DFT results

We ran PBEsol+DMFT on iron monophosphide (FeP) in I41md, no. 109 and found that its Sommerfeld coefficient γ is 11.612 mJ/(mol K²).

When RuPt2Al3 intermetallic in P4/mmm, no. 123 is calculated with PBEsol+DMFT, the Sommerfeld coefficient γ is 3.342 mJ/(mol K²).

When CoNi5 in P4/mmm is calculated with PBEsol+DMFT, the Sommerfeld coefficient γ is 134.10 mJ/(mol K²).

We ran PBEsol+DMFT on titanium trialuminide (TiAl3) in P4/mmm, no. 123 and found that its Sommerfeld coefficient γ is 8.500 mJ/(mol K²).

When Ti2S (titanium sulfide) in P63/mmc, no. 194 (cell parameters taken from Hf2S) is calculated with PBEsol+DMFT, the Sommerfeld coefficient γ is 7.542 mJ/(mol K²).

When MgRhN (magnesium rhodium nitride) in P4/mmm, no. 123 is calculated with PBEsol+DMFT, the Sommerfeld coefficient γ is 5.445 mJ/(mol K²).

When Sc6Co3AsP2 in C2 (at 7.5 GPa) is calculated with PBEsol+DMFT, the Sommerfeld coefficient γ is 24.92 mJ/(mol K²).

We ran PBEsol+DMFT on LiRh2In intermetallic in Fm-3m, no. 225 and found that its Sommerfeld coefficient γ is 5.776 mJ/(mol K²).

When 1T-palladium diselenide (PdSe2) in P-3m1, no. 164 is calculated with PBEsol+DMFT, the Sommerfeld coefficient γ is 3.126 mJ/(mol K²).

When ZrV4IrGa2 intermetallic in I4/mmm, no. 139 is calculated with PBEsol+DMFT, the Sommerfeld coefficient γ is 25.856 mJ/(mol K²).

We ran PBEsol+DMFT on KNi2Se2 (potassium nickel selenide) in I4/mmm, no. 139 (at a pressure of 4 GPa) and found that its Sommerfeld coefficient γ is 16.220 mJ/(mol K²). In the lab, KNi2Se2 (I4/mmm) shows a Sommerfeld coefficient of 44 mJ/(mol K²) (with a mass enhanced only at low temperatures, from 2 to 10 K, by heat capacity, on a powder).

We ran PBEsol+DMFT on Rh4Ni intermetallic in C2/m, no. 12 and found that its Sommerfeld coefficient γ is 24.575 mJ/(mol K²).

When Ir2Ni in P-3m1 is calculated with PBEsol+DMFT, the Sommerfeld coefficient γ is 10.641 mJ/(mol K²).

We ran PBEsol+DMFT on VHf2S2Se4 in P-3m1, no. 164 (uniaxially strained by +1.6% along [0001]) and found that its Sommerfeld coefficient γ is 27.891 mJ/(mol K²).

We ran PBEsol+DMFT on Ca4Co3Ir3Pb2 in R-3m (+3% biaxial strain in the (0001) plane, other dimensions held) and found that its Sommerfeld coefficient γ is 371.6 mJ/(mol K²).

When the (100) surface plane of NiCaPN in P4/nmm, no. 129 (7.2 Å thick film) is calculated with PBEsol+DMFT, the Sommerfeld coefficient γ is 3.140 mJ/(mol K²).

When Ir2RhAl3 intermetallic in Cmmm, no. 65 (biaxially strained by +1% in the (001) plane) is calculated with PBEsol+DMFT, the Sommerfeld coefficient γ is 5.790 mJ/(mol K²).

We ran PBEsol+DMFT on TaNb2MoCo8 intermetallic in P3m1, no. 156 and found that its Sommerfeld coefficient γ is 66.58 mJ/(mol K²).

When L21 AlCo2Ti is calculated with PBEsol+DMFT, the Sommerfeld coefficient γ is 17.584 mJ/(mol K²).

We ran PBEsol+DMFT on Nb4O5 (niobium oxide) in P42/nmc, no. 137 and found that its Sommerfeld coefficient γ is 4.743 mJ/(mol K²).

We ran PBEsol+DMFT on MoRu intermetallic in Pmma, no. 51 and found that its Sommerfeld coefficient γ is 6.508 mJ/(mol K²).

When the (100) surface plane of TiVN (titanium vanadium nitride) in P4/nmm, no. 129 (6.0 Å thick film) is calculated with PBEsol+DMFT, the Sommerfeld coefficient γ is 7.287 mJ/(mol K²).

We ran PBEsol+DMFT on HfMnC (hafnium manganese carbide) in P-62m, no. 189 and found that its Sommerfeld coefficient γ is 5.028 mJ/(mol K²).

When V2In intermetallic in I4/mmm, no. 139 is calculated with PBEsol+DMFT, the Sommerfeld coefficient γ is 6.792 mJ/(mol K²).

We ran PBEsol+DMFT on the (11-20) surface plane of Co3Pt2NiSi3 (cobalt platinum nickel silicide) in P3m1, no. 156 (3.8 Å thick film) and found that its Sommerfeld coefficient γ is 139.77 mJ/(mol K²).

When IrRhAl4 intermetallic in C2/m, no. 12 is calculated with PBEsol+DMFT, the Sommerfeld coefficient γ is 3.036 mJ/(mol K²).

We ran PBEsol+DMFT on the (001) surface plane of Ti2VGe6 (titanium vanadium germanide) in C222, no. 21 (6.7 Å thick film) and found that its Sommerfeld coefficient γ is 26.208 mJ/(mol K²).

When the (110) surface plane of Fe2PtAl3 intermetallic in P4/mmm, no. 123 (8.2 Å thick film) is calculated with PBEsol+DMFT, the Sommerfeld coefficient γ is 56.220 mJ/(mol K²).

We ran PBEsol+DMFT on Ti3Te2Se in R32 and found that its Sommerfeld coefficient γ is 3.174 mJ/(mol K²).

We ran PBEsol+DMFT on IrCo3Ni intermetallic in Imm2, no. 44 (biaxially strained by -1% in the (010) plane) and found that its Sommerfeld coefficient γ is 50.05 mJ/(mol K²).

When ZrVAl2 intermetallic in P4/mmm, no. 123 is calculated with PBEsol+DMFT, the Sommerfeld coefficient γ is 6.956 mJ/(mol K²).

When ordered W1.5Mo0.5Co in Fmm2, no. 42 is calculated with PBEsol+DMFT (remark: doubtful: differences from other cells or methods may come from unequal k-meshes, smearings or other settings), the Sommerfeld coefficient γ is 7.323 mJ/(mol K²).